DFT results

Crystal	Symmetry	Case	experimental value	Method	Remark	Result
orthorhombic LaMg7Cu5	Imm2	-	-	r2SCAN meta-GGA	-	imaginary dielectric function ε_2 (interband only) at 0.5 eV 166; imaginary dielectric function ε_2 (interband only) at 0.75 eV 74; imaginary dielectric function ε_2 (interband only) at 1 eV 43; imaginary dielectric function ε_2 (interband only) at 1.25 eV 25; imaginary dielectric function ε_2 (interband only) at 1.5 eV 18; imaginary dielectric function ε_2 (interband only) at 2 eV 14
P42/mnm TaO2(110) on Cmcm CaSO4(010)	-	-	-	r2SCAN+rVV10	this method failed a lab check: work of separation	ideal work of separation 0.578 J/m2
trigonal Rb3NdV2O8	P-3m1	-	-	r2SCAN meta-GGA	-	effective mass of conduction electrons within the a–b plane 1.2 m₀; electron effective mass m_e* along the c direction 3.0 m₀
CaAl2S4	Pnma	-	-	r2SCAN meta-GGA	-	electron m* (∥ a) 0.62 m₀; electron effective mass along [010] 1.1 m₀; electron effective mass m_e* along the c direction 1.4 m₀
PtZn8Ga2	C2/m	-	-	r2SCAN meta-GGA	-	density of states at the Fermi level 0.24 per eV per atom
monoclinic strontium yttrium niobate	C2/m	-	-	r2SCAN meta-GGA	-	energy separation between the two highest valence bands 0.05 eV
monoclinic Ca3Rh2Si4	C2/m	-	-	r2SCAN meta-GGA	-	spectral reflectance R(λ) at 450 nm 41 %; spectral reflectance R(λ) at 550 nm 44 %; spectral reflectance R(λ) at 633 nm 47 %; spectral reflectance R(λ) at 650 nm 46 %
orthorhombic ScRhSi3	Cmmm	-	-	r2SCAN+D3(BJ)+SOC	-	density of states within about 0.4 eV of the Fermi energy 0.403 states/eV per atom
monoclinic BaIn2(P2O7)2	C2/c	-	-	r2SCAN meta-GGA	-	zz component of the Ba electric-field-gradient tensor in its principal axis system 9.67 ×10²¹ V/m²; EFG asymmetry parameter η at the Ba site 0.09; magnitude of the Ba quadrupole coupling constant 55.2 MHz; highest zero-field quadrupole resonance frequency of the Ba nuclei 27.6 MHz
Ca2PdAl3	R-3m	-	-	optB88-vdW	-	density of states within about 0.4 eV of the Fermi energy 0.491 states/eV per atom
orthorhombic IrIn2	Fddd	-	-	PBEsol + SOC	-	ω_p 3.8 eV; square root of the mean-square Fermi velocity 0.43 ×10⁶ m/s; DOS at E_F summed over both spin channels 0.57 per eV per atom; λ 0.66; transport EPC parameter 0.66; phonon energy at which the cumulative transport electron-phonon coupling reaches half its total 9.0 meV
orthorhombic ZnSnO2	Imma	-	-	HSE06+D3	-	theoretical bandgap 2.11 eV
Mg2V4O9	C2/c	-	-	r2SCAN meta-GGA	-	max. atomic moment 1.19 μB; μ_0M 0.47 T; lowest energy among non-FM spin configurations, referenced to FM 16 meV per magnetic atom
tetragonal Sr2NiPt4Sb3	P-4m2	-	-	r2SCAN meta-GGA	-	formation energy -0.74 eV/atom
trigonal NaNiIO6	P312	-	-	r2SCAN meta-GGA	-	K/G 1.72; longitudinal sound velocity v_L 5.18 km/s; shear wave velocity 2.96 km/s; average elastic wave velocity v_m 3.29 km/s; Debye temperature (Θ_D) 426 K; minimum lattice thermal conductivity κ_min 1.2 W m-1 K-1
vasilite (Pd16S7)	-	(110)-oriented surface, terminated by Pd over 2 Pd and, on the other side, terminated by Pd4S3 over Pd	-	r2SCAN meta-GGA	-	average surface energy 1.13 J/m2; mean tensile surface stress averaged over in-plane directions 0.8 N/m
La3Co2Zn2	C2/m	-	-	r2SCAN meta-GGA	-	elastic shear modulus 16.1 GPa; elastic modulus (E) 43.7 GPa; negative ratio of transverse to axial strain 0.36; crystallographic density D_x 6.56 g/cm^3; bulk modulus (K) 51.3 GPa; A^U 1.0
monoclinic Sr3NiGa3	C2/m	-	-	r2SCAN meta-GGA	-	V/N 26.7 Å^3/atom
tetragonal Cu2CdGeSe2S2	P-42m	superlattice period 2 + 2	-	HSE06 hybrid DFT	-	formation energy -0.49 eV/atom
cubic antiperovskite Mg3NSb	-	at a pressure of 15 GPa	Mg3NSb (Pm-3m): smallest direct gap 1.3 eV (film, 295 K, optical absorption onset)	HSE06 hybrid DFT	-	theoretical bandgap 1.52 eV
NbV7Te8	C2/m	-	-	r2SCAN+rVV10	-	elastic shear modulus 46 GPa; elastic modulus (E) 114 GPa
cubic copper(I) phosphate	P-43m	-	-	HSE06 hybrid DFT	-	theoretical minimum vertical gap between the valence and conduction bands 1.99 eV; theoretical band gap in the presence of spin-orbit coupling 1.15 eV; theoretical direct band gap with SOC 1.93 eV
trigonal Li2BaMnV2O8	P-3	-	-	r2SCAN+U	-	rms vibrational amplitude of vanadium in the c direction at 298 K 0.074 Å; rms vibrational amplitude of vanadium in a direction perpendicular to c at 298 K 0.071 Å; rms vibrational amplitude of oxygen in the c direction at 298 K 0.097 Å; rms vibrational amplitude of oxygen in a direction perpendicular to c at 298 K 0.096 Å
tetragonal ScCoNiB2	I-4m2	-	-	r2SCAN meta-GGA	-	magnitude of the Co quadrupole coupling constant 12.5 MHz; highest zero-field quadrupole resonance frequency of the Co nuclei 2.68 MHz; zz component of the Ni electric-field-gradient tensor in its principal axis system 0.66 ×10²¹ V/m²; EFG asymmetry parameter η at the Ni site 0.00; magnitude of the Ni quadrupole coupling constant 2.59 MHz; highest zero-field quadrupole resonance frequency of the Ni nuclei 1.29 MHz
cubic CrCoRuAl	F-43m	-	-	r2SCAN meta-GGA	-	elastic tensor component C11 326 GPa; elastic tensor component C12 137 GPa; elastic tensor component C44 154 GPa
tetragonal Ca2NpF8	I4/mmm	-	-	r2SCAN shifted to the HSE06 gap	-	index of refraction at 589 nm for light polarized perpendicular to the c-axis 1.50; refractive index at 589 nm for light polarized along c 1.51
hexagonal La5Ru19P12	P-62m	(11-20)-oriented surface, terminated by 2 P over 2 P and 2 Ru and, on the other side, terminated by 2 P over Ru	-	r2SCAN meta-GGA	-	average surface energy 1.90 J/m2; mean tensile surface stress averaged over in-plane directions 1.6 N/m
NaBaBS3	C2/m	-	-	HSE06 hybrid DFT	-	theoretical bandgap 3.25 eV
tetragonal magnesium boron nitride	P4/mmm	-1.5% isotropic strain within the (001) plane	-	PET-OMat-S (machine-learned potential)	-	lowest optical-branch frequency at the BZ center (negative for an imaginary mode) 148.4 cm^-1
BaAl2Ge2O8 feldspar	-	-	-	r2SCAN meta-GGA	-	theoretical bandgap 4.76 eV
monoclinic Ba3F8	Cm	-	-	r2SCAN meta-GGA	-	μ_0M 0.12 T
Ag2CdSiS4	Pmn21	(120) surface, ending in Ag over S, Cd (out of CdS), S (out of CdS) and S, from the bulk band edges	-	r2SCAN meta-GGA	-	VBM depth below vacuum 5.56 eV